Calculated properties

| Compound | Symmetry | Case | measured | Theory | Calculated VBM–CBM gap [eV] |
|---|---|---|---|---|---|
| TiCo₂Al | Imm2 | (100) face, 9.2 Å thin film | - | HISS | 0.00 |
| Na₂Li₂CaP₂ | R-3m | -0.8% [1-100] uniaxial strain | - | r2SCAN+D4 | 1.60 |
| LuTeF | P-1 | lattice fixed to that of InTeF | - | HSE06+D3(BJ) | 2.70 |
| CuFe(PO₄)₂ | P2₁/m | - | - | r2SCAN+U | 0.25 |
| AlB2-type WB₂ | - | - | WB2 (P63/mmc): band gap 0 eV (metallic, no gap) | HSE06 hybrid DFT | 0.00 |
| LiCuSi2B12 | Pc | - | - | HSE06 hybrid DFT | 2.23 |
| Li₂SiN₂ | I4/mmm | lattice fixed to that of Li₂CN₂ | - | B3PW91 | 1.89 |
| ordered Sn₁.₂₅Si₀.₇₅Pb | P3m1 | ε_biax = -1.5% in the (11-20) plane | - | HSE06 hybrid DFT | 0.00 |
| ordered W₀.₂₅Mo₀.₇₅S₀.₂₅Se₁.₇₅ | P3m1 | pressure: 1.5 GPa | - | DFT-LDA | 0.57 |
| MoF₆ | P-31m | pressure: 1 GPa | - | HSE06+D3 | 5.99 |
| TlTcH₂Br₈ | C2/m | - | - | HSE06 hybrid DFT | 0.91 |
| PbCdSn₂Se₄ | Pmmm | strained +1.12% in shear between [100] and [010] | - | r2SCAN meta-GGA | 0.00 |